Computed values

Rb2LiInF6 (space group Fm-3m) by HSE06 hybrid DFT → frequency of the lowest Γ-point optical mode (negative values denote imaginary frequencies) 91.94 1/cm
Sn2Te3 (space group Pnma) by r2SCAN+rVV10 → me* along a 0.35 m₀, electron mass parallel to the c-axis 0.81 m₀, electron effective mass along b 1.3 m₀
MoGe2 (molybdenum digermanide) (space group P6222) by r2SCAN meta-GGA → CIE L* 80, a* (CIELAB colour) -2, CIE 1976 b* coordinate 3, chroma (C*ab) 4
TiV2S7 (space group P21/m) by r2SCAN+rVV10 → mean atomic volume 19.2 Å3/atom
Cu2CdGeSe3S (space group Cm), vacant Cd site, in the growth that favours it most by r2SCAN with HSE06 band edges → formation energy with the Fermi level at midgap 1.10 eV
RuIrNi2Si8 (space group P4/mmm) by BLYP → mean atomic volume 15.4 Å3/atom
MgPtAgIn (space group F-43m) by r2SCAN meta-GGA → average net Bader charge per Mg atom 1.62 e, average net Bader charge per Pt atom -1.67 e, average net Bader charge per Ag atom -0.46 e, average net Bader charge per In atom 0.52 e
NiGaSn (space group F-43m) by DFT (PBEsol) → θD from the mean sound velocity 300.0 K
Mn3Pt7 (space group C2/m) by N12 → magnetic moment per atom 1.26 μ_B/atom
La3RuBi (space group P63/mmc) by r2SCAN+rVV10 (remark: metallic, and in good metals electrons carry most of the heat) → ratio of bulk to shear moduli (K/G) 2.18, longitudinal sound velocity 2.97 km/s, shear wave velocity 1.58 km/s, average sound velocity 1.77 km/s, Debye characteristic temperature 170 K, minimum lattice thermal conductivity 0.35 W/(m K)
amorphous HfSiO4, Nb on Hf's site, mean over sites by HSE06 hybrid DFT (remark: this method failed its lab check; a learned potential made the glass) → U_eff (q = 0) 0.98 eV
K3NbO(AsO4)2 (space group Pnma) by r2SCAN+SOC → spin-orbit-induced spin splitting in the valence band 0.00 meV, linear spin-splitting coefficient for holes 0.00 eV Å, spin-splitting energy ΔE (CB) 0.00 meV, spin-splitting parameter α of the conduction band 0.00 eV Å
BaMg2PtSi (space group I4mm), neutral Si interstitial, 25-atom cell by r2SCAN meta-GGA → maximum displacement of a host atom from its unrelaxed position 2.415 Å
Zr5Ru6Sn (space group Immm) by r2SCAN meta-GGA → minimum zirconium–ruthenium bond distance d_min 2.77 Å, minimum ruthenium–tin bond distance d_min 2.83 Å
Ta2ZnAl (space group Amm2), +2% biaxial strain in the (001) plane by DFT (PBEsol) → mean atomic volume 16.4 Å3/atom
SrAg2O4 (space group I41/a), at 600 K by r2SCAN meta-GGA → frequency ω at which the normalized cumulative κL of 100 nm grains reaches 50% 71 1/cm, frequency ω at which the normalized cumulative κL of 100 nm grains reaches 90% 150 1/cm
Nb3Zn2 (space group I4/mmm) by r2SCAN+SOC → calculated band gap 0.00 eV
SbSeI (antimony selenoiodide) (space group Pnma) by r2SCAN meta-GGA → ΔHf -0.36 eV atom⁻¹ [measured: formation enthalpy -77.31 kJ/mol (powder, 298 K, electromotive force)]
La3AgSiSe7 (space group P63) by r2SCAN meta-GGA → principal component of the electric field gradient at the silicon site -0.86 ×10²¹ V/m², electric field gradient asymmetry η at the silicon nucleus 0.00
MoB (molybdenum monoboride) (space group I41/amd) by r2SCAN meta-GGA → interband contribution to ε2 at 3 eV 12, interband contribution to ε2 at 5 eV 19
K4La3NpSe8 (space group R-3m) by r2SCAN+rVV10 → site-projected magnetic moment of Np 3.74 μ_B
Ca12Ag6Sn (space group Im-3) by r2SCAN meta-GGA → free-carrier plasma frequency 1.74 eV, rms Fermi velocity ⟨v_F²⟩^(1/2) 2.17 ×10⁵ m/s, resistivity–mean free path product (ρλ) 40.1 ×10⁻¹⁶ Ω m²
B2 AlRu by PET-OMAD-S (machine-learned potential) → bulk modulus B 205 GPa [measured: bulk modulus 208 GPa]
VPd5 (space group Cmmm), double counting: fixed, bands: pbesol, kelvin: 600 by PBEsol+DMFT at 600 K with a fixed double counting, paramagnetic → DMFT gap in the paramagnetic phase 0.0 eV, m*/m_band (DMFT) 1.48, γ per formula unit (DMFT) 24.9 mJ/(mol K²), largest PM-state long-lived site magnetic moment along one axis calculated with DMFT 0.86 μ_B, largest equal-time local moment ⟨m_z²⟩^(1/2) from dynamical mean-field theory (DMFT) 2.06 μ_B